First-principles data

| Formula | Symmetry | Case | Functional | Result | expt. |
|---|---|---|---|---|---|
| Pd₃Au | I4/mmm | - | PBEsol+DMFT | electronic heat capacity coefficient γ 16.912 mJ/(mol K²) | - |
| Gd₂OS₂ | P2₁/c | - | r²SCAN | vibrational entropy (50 K) 14.0 J/(mol K); vibrational entropy (100 K) 46.0 J/(mol K); vibrational entropy (200 K) 104.0 J/(mol K); vibrational entropy (298 K) 146.5 J/(mol K); vibrational entropy (600 K) 228.5 J/(mol K); vibrational entropy (1000 K) 291.0 J/(mol K) | - |
| PdTe2 | P-3m1 | - | Eliashberg theory (on r2SCAN's linear response, with PBEsol's spin-orbit correction) | Sommerfeld coefficient γ in r2SCAN, with any correction for spin-orbit coupling 5.42 mJ/(mol K²); superconducting temperature by anisotropic Eliashberg theory in r2SCAN, with any correction for spin-orbit coupling 1.4 K; electron-phonon coupling λ 0.55; superconducting temperature by isotropic Eliashberg theory in r2SCAN, with any correction for spin-orbit coupling 1.1 K; spread of the superconducting gap over the Fermi surface in r2SCAN, with any correction for spin-orbit coupling 65 %; London penetration depth without defects in r2SCAN, with any correction for spin-orbit coupling 50 nm | Sommerfeld coefficient = 6 mJ/(mol K²) (from 0.4 to 3 K, from the normal state's heat capacity, on a single crystal), electron–phonon coupling constant = 0.59 (polycrystal, by McMillan's formula, McMillan formula with mu* = 0.13) |
| LaScPd₂Ga₂ | - | (10-10)-oriented film, about 12 Å thick, with In for the outermost Ga | PBEsol+DMFT | electronic heat capacity coefficient γ 11.766 mJ/(mol K²) | - |
| Rh₄Co | I4/m | - | PBEsol+DMFT | electronic heat capacity coefficient γ 32.910 mJ/(mol K²) | - |
| ZrCu₃Ge₂ | C2/m | - | r²SCAN | energy above hull 61 meV/atom; cohesive energy 4.47 eV/atom; states at Fermi level 0.25 per eV per atom; unenhanced Sommerfeld coefficient 3.48 mJ/(mol K²); density 7.97 g/cm³ | - |
| LaCuSn | P6₃/mmc | - | r²SCAN | energy above hull 0.0 meV/atom; cohesive energy 4.36 eV/atom; states at Fermi level 0.17 per eV per atom; unenhanced Sommerfeld coefficient 1.20 mJ/(mol K²); density 7.06 g/cm³; formation energy with spin-orbit coupling -0.670 eV/atom | - |
| Rb2SbBr6 | Fm-3m | - | r2SCAN+rVV10 | energy above hull 0.0 meV/atom; cohesive energy 2.75 eV/atom; states at Fermi level 0.34 per eV per atom; unenhanced Sommerfeld coefficient 7.20 mJ/(mol K²); density 4.30 g/cm³; formation energy with spin-orbit coupling -1.259 eV/atom | - |
| calcite lutetium borate (LuBO3) | R-3c | - | r²SCAN | mean linear thermal expansion coefficient at 300 K 2.452 10⁻⁶/K; mean Grüneisen parameter at 300 K 0.475; heat capacity at constant pressure at 300 K 81.35 J/(mol K); entropy at 298.15 K 87.25 J/(mol K) | linear thermal expansion coefficient = 13 10⁻⁶/K (calcite, along c) |
| Ni₃PdGe₄ | Pm | - | r²SCAN | energy above hull 19 meV/atom; cohesive energy 4.48 eV/atom; states at Fermi level 0.30 per eV per atom; unenhanced Sommerfeld coefficient 5.60 mJ/(mol K²); density 8.48 g/cm³ | - |
| K₃Li₂HgF₈ | P-3m1 | - | r²SCAN | energy above hull 88 meV/atom; cohesive energy 3.43 eV/atom; states at Fermi level 0.59 per eV per atom; unenhanced Sommerfeld coefficient 19.5 mJ/(mol K²); density 3.64 g/cm³; formation energy with spin-orbit coupling -2.490 eV/atom | - |
| MnFe₂Sb₂(PO₄)₆ | R-3 | - | r2SCAN+U | isochoric heat capacity (50 K) 84 J/(mol K); isochoric heat capacity (100 K) 224 J/(mol K); isochoric heat capacity (200 K) 434 J/(mol K); isochoric heat capacity (298 K) 564 J/(mol K); isochoric heat capacity (600 K) 752 J/(mol K); isochoric heat capacity (1000 K) 822 J/(mol K) | - |